DFT results

monoclinic TiAsTe4 in Cm | vdW-DF-cx | cell volume per atom: 26.4 Å³ per atom
orthorhombic CaRh2B2 (calcium rhodium boride) in Fddd | r2SCAN meta-GGA | cell volume per atom: 14.4 Å³ per atom; vs lab value: volume = 14.29 Å³/atom (diffraction)
hexagonal YZnSn intermetallic in P6_3/mmc | GGA-PBEsol | cell volume per atom: 22.2 Å³ per atom
trigonal Zr2S2SeTe in P3m1, +1% biaxial strain in the (0001) plane | DFT-LDA | cell volume per atom: 23.7 Å³ per atom